Computed values

Q: What does LAK give for orthorhombic LiEuPSe4 (Ama2, No. 40)?
A: The volume is 27 Å³/atom.

When unstrained LiCrO2 (R-3m) is measured, the volume is 8.76 Å³/atom (diffraction).
Task: estimate the MACE-MPA-0 (machine-learned potential) result for layered LiCrO2 (R-3m) (+1.6% uniaxial strain along [0001]) (remark: not the ground state).
Answer: volume 9 Å³/atom

Task: estimate the r2SCAN result for monoclinic Hf2Zr4Ga3C3 (C2/c, No. 15).
Answer: volume 17 Å³/atom

As measured, MnF2 (P42/mnm) has a volume of 13.11 Å³/atom (diffraction).
Task: estimate the SevenNet-0 (machine-learned potential) result for rutile-type manganese(II) fluoride.
Answer: volume 14 Å³/atom

Q: What does r2SCAN give for orthorhombic Y2GaSbO7 (Imma, No. 74)?
A: The volume is 12 Å³/atom.

Task: estimate the r2SCAN result for Rb2Co3Ga13 (Pmma).
Answer: volume 19 Å³/atom

Q: What does LDA give for monoclinic boron carbide (Cm, No. 8)?
A: The volume is 7 Å³/atom.

Q: What does r2SCAN give for monoclinic LiAl(SeO4)2 (C2/m, No. 12)?
A: The volume is 12 Å³/atom.

Task: estimate the r2SCAN result for MgGaAlO4 (P4122).
Answer: volume 10 Å³/atom

Task: estimate the r2SCAN+rVV10 result for tetragonal Pd2AuGa (I4/mmm, No. 139).
Answer: volume 15 Å³/atom

Q: What does r2SCAN give for tetragonal V4FeNi15 (P4/mmm, No. 123)?
A: The volume is 11 Å³/atom.

Q: What does r2SCAN+rVV10 give for monoclinic Tl4USe4 (C2/m, No. 12)?
A: The volume is 30 Å³/atom.

Q: What does r2SCAN+rVV10 give for LaAtBr (Cmcm)?
A: The volume is 35 Å³/atom.

Task: estimate the r2SCAN result for SrNiTeO6 (P312).
Answer: volume 13 Å³/atom

Q: What does r2SCAN+rVV10 give for orthorhombic K3F2Br (Immm, No. 71) ([100] axis strained uniaxially by +3%)?
A: The volume is 25 Å³/atom.

Q: What does PBEsol give for Mg2Sc2Ni (I4/mmm) (-1% biaxial strain in the (001) plane)?
A: The volume is 20 Å³/atom.

Task: estimate the r2SCAN result for rhombohedral La2Pd15Au2 (R-3m, No. 166).
Answer: volume 17 Å³/atom

As measured, KSnSb (P63mc) has a volume of 35.89 Å³/atom (diffraction).
Q: What does r2SCAN+rVV10 give for hexagonal KSnSb (P6_3mc, No. 186)?
A: The volume is 36 Å³/atom.

Q: What does AM05 give for Pt2In3 (P-3m1)?
A: The volume is 20 Å³/atom.

Task: estimate the MACE-MPA-0 (machine-learned potential) result for cubic ZrRuCoIn (F-43m, No. 216).
Answer: volume 16 Å³/atom

Task: estimate the r2SCAN result for tetragonal B2PAs (P-4m2, No. 115) (under 8 GPa pressure).
Answer: volume 12 Å³/atom

Task: estimate the r2SCAN result for LiAgIn2 (Fm-3m).
Answer: volume 20 Å³/atom

Task: estimate the r2SCAN result for cubic K3MoO4 (I-43m, No. 217).
Answer: volume 18 Å³/atom

Task: estimate the PET-MAD-S 1.6 (machine-learned potential) result for monoclinic Tl2PbBr4 (C2/m, No. 12).
Answer: volume 37 Å³/atom